formula  space group  case  theory  remark  result  lab value
trigonal AgBr6KPu  P-31c, No. 163  -  r2SCAN+U  -  mean Bader charge (K) 0.87 e; mean Bader charge (Ag) 0.56 e; mean Bader charge (Pu) 2.13 e; mean Bader charge (Br) -0.59 e  -
tetragonal Cs3I6La  P42/m, No. 84  -  r2SCAN+rVV10  -  bulk over shear modulus 1.96; longitudinal sound speed 2.19 km/s; transverse sound speed 1.21 km/s; mean sound speed 1.34 km/s; Debye temperature 110 K; minimum lattice thermal conductivity 0.19 W/(m K)  -
monoclinic Au2F8Zn  P21/c, No. 14  -  DFT-r2SCAN  -  density 6.58 g/cm³; energy above competing phases -37 meV/atom; cohesive energy 2.98 eV/atom  -
a-Si–C–H (33 at.% Si, 61 at.% C and 6 at.% H, 2.788 g/cm3)  -  -  r2SCAN+rVV10  a learned potential made the glass; this method failed its lab check; its conductivities tend to be low  Allen-Feldman thermal conductivity at 300 K 1.29 W/(m K); thermal diffusivity at 300 K 0.610 mm²/s  -
cubic FeN  F-43m, No. 216  -  GW (G0W0 from HSE06)  -  theoretical band gap 1.4 eV  -
trigonal F3Lu  P-3m1, No. 164  -  DFT-r2SCAN  -  electron mass (in the ab plane) 0.52 m_e; electron mass (along c) 0.55 m_e  -
Ni2In-type CaF2  -  holes  r2SCAN+SOC  -  Seebeck coefficient at 900 K (doping 1e+18 per cm³) 839 μV/K; Seebeck coefficient at 900 K (doping 1e+19 per cm³) 641 μV/K; Seebeck coefficient at 900 K (doping 1e+20 per cm³) 443 μV/K; Seebeck coefficient at 900 K (doping 1e+21 per cm³) 251 μV/K  -
monoclinic AmCl6K2  P21/c, No. 14  -  r2SCAN+rVV10  -  electron effective mass 8.00 m_e  -
orthorhombic Ir3Rh2V3  Immm, No. 71  -  DFT-r2SCAN  -  states at Fermi level with spin-orbit coupling 0.77 per eV per atom; cohesive energy with spin-orbit coupling 5.93 eV/atom  -
YCo4B4  P42/nmc  -  DFT-r2SCAN  -  states at the Fermi level 0.38 per eV per atom  -
L12 MgPt3  -  -  DFT-r2SCAN  -  formation energy -0.6 eV/atom  formation enthalpy = -178 kJ/mol, or -0.4612 eV/atom (powder, 298 K, solution calorimetry in tin)
monoclinic Ag2SSnTe2  Cc, No. 9  -  DFT-r2SCAN  -  formation energy -0.2 eV/atom  -